First-principles data

crystal	symmetry	case	theory	cell volume per atom [A^3/atom]	observed
LaRuP	P2$_1$3	-	r2SCAN meta-GGA	20.7	-
FeRu2B3	R32	-	PET-OMat-S (machine-learned potential)	9.5	-
Sr$_5$CaAg$_4$Zn$_2$	C2/m	-	HSE06 hybrid DFT	30.2	-
Sr$_3$Br$_5$Cl	P2/m	-	r²SCAN+rVV10	36.5	-
UNi$_4$Zn	F$\bar{4}$3m	-	r2SCAN meta-GGA	13.3	-
InAl2S3	C2/m	-	r²SCAN+rVV10	23.6	-
KTi3Te6	P-31m	-	r²SCAN+rVV10	33.4	-
Heusler Pd2TiSn	Fm-3m	-	r2SCAN meta-GGA	16.5	-
CsCaAlF$_6$	Imma	-	r2SCAN meta-GGA	16.1	-
Cu$_5$Ga	Cmmm	-	r²SCAN+D3(BJ)-ATM	11.8	-
Hf$_4$SnSe$_6$Te$_4$	P3m1	-	r²SCAN+rVV10	27.8	-
CO2	Pa-3	at 1.5 GPa	r²SCAN+D3(BJ)	12.4	CO2 (Pa-3) at ambient pressure: volume = 14.82 Å³/atom (150 K, diffraction)